First-principles data

Compound	Symmetry	Case	Method	Cell volume per atom [Å³/atom]	experimental value
15R-SiC	R3m	+1.6% uniaxial strain along [1-100]	GFN1-xTB (tight binding)	11.4	unstrained SiC (P3m1): volume 10.33 Å³/atom (diffraction)
monoclinic RbH₂Cl₃	C2/c	-	DFT-r2SCAN	24.1	-
tetragonal ordered MgS₀.₅Se₀.₅	I4̄2d	-	PET-OMat-S (machine-learned potential)	25.0	-
monoclinic GdSiO	C2/m	+2% uniaxial strain along [11-20]	MACE-MPA-0 (machine-learned potential)	17.9	-
BaAg3Si	I4mm	-	DFT-r2SCAN	23.2	-
triclinic C₃H₇PO₂	P1̄	at 2 GPa	MACE-MPA-0+D3(BJ) (machine-learned potential)	9.4	-
rhombohedral CuCPS	R3m	R3m order with 55% unlike pairs	DFT-PBEsol	19.6	-
triclinic C₁₆H₂₂Br₆F₂N₂Sn	P1̄	-	r2SCAN+rVV10	12.2	volume 12.91 Å³/atom (296 K, diffraction)
HfMnCrO6	P312	-	DFT-r2SCAN	10.3	-
trigonal SiBi₄Se₇	P3̄m1	-4.5% biaxial strain in the (0001) plane	r2SCAN+rVV10	26.2	-
monoclinic Pt₃GeSe₅	Pm	-	r2SCAN+rVV10	20.0	-
orthorhombic ordered InP₀.₈Sb₀.₂	Imm2	-3.6% biaxial strain in the (100) plane	HISS+SOC	25.5	-
monoclinic RhCu₅	C2/m	-	DFT-r2SCAN	11.9	-
hexagonal Y₆MnTe₂	P6̄2m	-	DFT-r2SCAN	27.9	-
V4ZnAlC2	P-6m2	+2% uniaxial strain along [1-100]	DFT-HSE06	11.8	-
orthorhombic Li₆Sr₃Nb₂O₁₁	Pmma	-	DFT-r2SCAN	11.6	volume 11.65 Å³/atom (298 K, diffraction)
orthorhombic Cu₃Ge	-	-2% uniaxial strain along [100]	DFT-PBEsol	12.2	-
monoclinic Rb₂CdSnS₄	C2/c	-	DFT-r2SCAN	30.3	-
triclinic HgMnI₃	P1̄	-	r2SCAN+U+rVV10	38.0	-
rhombohedral Bi₃Se₄	R3̄m	-1% biaxial strain in the (0001) plane	rev-vdW-DF2	29.0	unstrained Bi3Se4 (R-3m): volume 29.67 Å³/atom (diffraction)
monoclinic HgZn₂Te₃	Cc	-	HSE06+D3	29.3	-
monoclinic Cs₄AsF	C2/c	-	r2SCAN+rVV10	43.9	-
hexagonal Ho₅Si₃B	P6₃/mcm	-	DFT-r2SCAN	21.8	-
tetragonal Mn₃Pt₃₄O₄₀	I4/mmm	-	r2SCAN+U	12.8	-